DFT results

According to derived from a Pourbaix diagram (r²SCAN+U, with tabulated energies of ions and oxides), bismuth cobaltite [Pnma] has a largest driving force per Co atom to decompose in water at pH 14 from 0.6 to 1.5 V of 0.72 eV.